{"formula": "BiInSe₂", "sg": "No. 166", "xc": "r²SCAN+rVV10", "crystallographic density D_x [g cm⁻³]": 7.13, "E_hull (compound itself excluded from the hull) [meV/atom]": 89, "energy of cohesion [eV atom⁻¹]": 3.08, "DOS(E_F) [per eV per atom]": 0.03}
{"formula": "RbMnO(TeO₃)", "sg": "No. 12", "xc": "r²SCAN+U", "crystallographic density D_x [g cm⁻³]": 4.59}
{"formula": "Ag2Sr(CO3)2", "sg": "R-3m", "xc": "r2SCAN meta-GGA", "crystallographic density D_x [g cm⁻³]": 4.67, "E_hull (compound itself excluded from the hull) [meV/atom]": 110, "energy of cohesion [eV atom⁻¹]": 5.09}
{"formula": "NiPdSb2", "sg": "P-3m1", "xc": "r²SCAN+rVV10", "crystallographic density D_x [g cm⁻³]": 9.12, "E_hull (compound itself excluded from the hull) [meV/atom]": 0, "energy of cohesion [eV atom⁻¹]": 4.09, "DOS(E_F) [per eV per atom]": 0.39}
{"formula": "CaCN2", "sg": "R-3m", "xc": "DFT (PBEsol)", "crystallographic density D_x [g cm⁻³]": 2.324, "⟨d_NN⟩ [Å]": 1.538, "lattice parameter along the a axis [Å]": 3.663, "lattice parameter c [Å]": 14.78, "avg. NN distance at the Ca site (6 neighbors) [Å]": 2.446, "measured": "density 2.29 g/cm³ (trigonal, 293 K), a = 3.701, c = 14.714 Å (diffraction)"}
{"formula": "BiUTe", "sg": "No. 129", "xc": "r2SCAN meta-GGA", "crystallographic density D_x [g cm⁻³]": 10.20, "E_hull (compound itself excluded from the hull) [meV/atom]": -97, "energy of cohesion [eV atom⁻¹]": 4.19, "DOS(E_F) [per eV per atom]": 0.55}
{"formula": "NaH₂PO₄", "sg": "No. 43", "xc": "r²SCAN+rVV10", "crystallographic density D_x [g cm⁻³]": 2.60, "E_hull (compound itself excluded from the hull) [meV/atom]": -7, "energy of cohesion [eV atom⁻¹]": 4.55, "measured": "NaH2PO4 (P21/c): density 2.36 g/cm³"}
{"formula": "MnVO₄", "sg": "No. 74", "xc": "r2SCAN meta-GGA", "crystallographic density D_x [g cm⁻³]": 4.55, "E_hull (compound itself excluded from the hull) [meV/atom]": 7, "energy of cohesion [eV atom⁻¹]": 5.55}
{"formula": "NaSnAs", "sg": "No. 186", "xc": "rev-vdW-DF2", "crystallographic density D_x [g cm⁻³]": 4.36, "E_hull (compound itself excluded from the hull) [meV/atom]": -34}
{"formula": "NaLiTe₂O₆", "sg": "No. 146", "xc": "r2SCAN meta-GGA", "crystallographic density D_x [g cm⁻³]": 5.05, "E_hull (compound itself excluded from the hull) [meV/atom]": 106, "energy of cohesion [eV atom⁻¹]": 3.78}
{"formula": "LuSc₃O₆", "sg": "No. 15", "xc": "DFT (PBE)", "crystallographic density D_x [g cm⁻³]": 5.04, "energy of cohesion [eV atom⁻¹]": 6.99}
{"formula": "rhombohedral FeF3", "sg": "R-3c", "xc": "r²SCAN+U", "crystallographic density D_x [g cm⁻³]": 3.66, "E_hull (compound itself excluded from the hull) [meV/atom]": -275, "measured": "density 3.52 g/cm³ (293 K)"}
{"formula": "HfMnAs₂", "sg": "No. 58", "xc": "r2SCAN meta-GGA", "crystallographic density D_x [g cm⁻³]": 8.11, "E_hull (compound itself excluded from the hull) [meV/atom]": 57, "energy of cohesion [eV atom⁻¹]": 4.61, "DOS(E_F) [per eV per atom]": 0.38}
{"formula": "SrPtGa₃", "sg": "No. 63", "xc": "r2SCAN meta-GGA", "crystallographic density D_x [g cm⁻³]": 8.12, "E_hull (compound itself excluded from the hull) [meV/atom]": -31, "energy of cohesion [eV atom⁻¹]": 3.96, "DOS(E_F) [per eV per atom]": 0.26}
{"formula": "Li₂NiSi", "sg": "No. 194", "xc": "DFT (PBEsol)", "crystallographic density D_x [g cm⁻³]": 3.11, "DOS(E_F) [per eV per atom]": 0.55}
{"formula": "ZrTeI", "sg": "No. 216", "xc": "r²SCAN+rVV10", "crystallographic density D_x [g cm⁻³]": 5.90, "E_hull (compound itself excluded from the hull) [meV/atom]": 23, "energy of cohesion [eV atom⁻¹]": 4.38}
{"formula": "Nd2O3", "sg": "Cmc21", "xc": "r2SCAN meta-GGA", "crystallographic density D_x [g cm⁻³]": 7.05, "E_hull (compound itself excluded from the hull) [meV/atom]": 27, "measured": "Nd2O3 (hexagonal, P-3m1): density 7.24 g/cm³ (298 K)"}
{"formula": "MnCr₂S₄", "sg": "No. 186", "xc": "HSE06 hybrid DFT", "crystallographic density D_x [g cm⁻³]": 3.73}
{"formula": "LiZnCrF₆", "sg": "No. 149", "xc": "r²SCAN+U", "crystallographic density D_x [g cm⁻³]": 3.96, "E_hull (compound itself excluded from the hull) [meV/atom]": 28}
{"formula": "ScPd₂Hg", "sg": "No. 225", "xc": "r2SCAN meta-GGA", "crystallographic density D_x [g cm⁻³]": 10.97, "energy of cohesion [eV atom⁻¹]": 3.86, "DOS(E_F) [per eV per atom]": 0.58}
{"formula": "elpasolite Rb₂KCoF₆", "case": "NM calculation", "xc": "r²SCAN+U", "crystallographic density D_x [g cm⁻³]": 3.90}
{"formula": "BeFeCo2", "sg": "Fm-3m", "xc": "DFT (PBEsol)", "crystallographic density D_x [g cm⁻³]": 7.752, "⟨d_NN⟩ [Å]": 2.334, "lattice parameter along the a axis [Å]": 5.390, "mean nearest-neighbour (NN) distance of beryllium for a coordination number of 8 [Å]": 2.334, "mean nearest-neighbour (NN) distance of iron for a coordination number of 8 [Å]": 2.334}
{"formula": "Sr₄SiIBr₃", "sg": "No. 12", "xc": "r2SCAN meta-GGA", "crystallographic density D_x [g cm⁻³]": 3.65, "E_hull (compound itself excluded from the hull) [meV/atom]": 29, "energy of cohesion [eV atom⁻¹]": 3.59}
{"formula": "BaSi₂S₅", "sg": "No. 167", "xc": "r2SCAN meta-GGA", "crystallographic density D_x [g cm⁻³]": 2.90, "E_hull (compound itself excluded from the hull) [meV/atom]": -28, "energy of cohesion [eV atom⁻¹]": 4.55}